Simulation summary

| crystal | symmetry | system | theory | remark | result | measured |
|---|---|---|---|---|---|---|
| In2Ga2AsP3 | R3m | at 0.5 GPa | r²SCAN0 | - | calculated band gap 1.62 eV | - |
| Mg₅Zn | P4/mmm, tetragonal | - | r2SCAN meta-GGA | - | electrons per atom (filled shells, Zn 3d) 10; band centre from the Fermi level (filled shells, Zn 3d) -7.69 eV | - |
| Ho₂MgSn₂ | P4/mbm, tetragonal | - | r²SCAN+rVV10, from the optical spectrum | - | plasma energy of the free electrons 2.81 eV | - |
| BrPbSeTl | R3m, rhombohedral | - | RPA@r²SCAN | - | energy of formation -0.79 eV per atom | - |
| CdZn3Se4 | P-4m2 | - | r2SCAN meta-GGA | - | r2SCAN gap without the coupling 1.59 eV | CdZn3Se4 (alloy, F-43m): band gap = 2.46 eV (film, 15 K, photoluminescence) |
| tetragonal tungsten disilicide (001) on a B1 magnesium oxide (100) substrate, fit 2 | - | - | r²SCAN+rVV10 | - | shortest distance across 1.71 Å; interface dipole 1.47 eV | - |
| Ba₄CuPd₃ | Pmm2, orthorhombic | - | r2SCAN meta-GGA | - | plasma frequency 2.96 eV; rms Fermi velocity 4.84 ×10⁵ m/s; resistivity times mean free path 29.4 ×10⁻¹⁶ Ω m²; lowest plasma frequency 2.64 eV; highest plasma frequency 3.38 eV; resistivity times mean free path along best axis 24.3 ×10⁻¹⁶ Ω m² | - |
| MgCu2SiSeTe3 | Cm | - | r2SCAN meta-GGA | - | calculated smallest direct gap 1.052 eV | - |
| Be2Si2C3 | I-4m2 | - | r2SCAN meta-GGA | without LO-TO splitting | top optical phonon 974 cm⁻¹ | - |
| BaF₆KV | P3m1, trigonal | - | r²SCAN+U | - | site moments (V) 1.53 μB | - |
| C₈H₇NO₃S | P2₁/m, monoclinic | - | r²SCAN+rVV10 | - | mean Bader charge (C) 0.20 e; mean Bader charge (H) 0.10 e; mean Bader charge (O) -1.31 e; mean Bader charge (N) -1.43 e; mean Bader charge (S) 3.11 e | - |
| Ge₂Si₃Sn | P3m1, trigonal | - | PET-OMat-S (machine-learned potential) | - | shear modulus (Hill average) 40.46 GPa; Young's modulus (Hill average) 100.2 GPa; elastic constant C11 119.6 GPa; elastic constant C12 34.86 GPa; elastic constant C13 31.58 GPa; elastic constant C33 138.0 GPa | - |